Reported measurements

Experiments find that GaPO4 (P3121, relative to 85% H₃PO₄, for P) has an NMR chemical shift of -10.4 ppm. Experiments find that V2O5 (Pmmn, relative to liquid VOCl₃, at room temperature, by magic-angle-spinning NMR, on a powder, for V) has an NMR chemical shift of -615 ppm.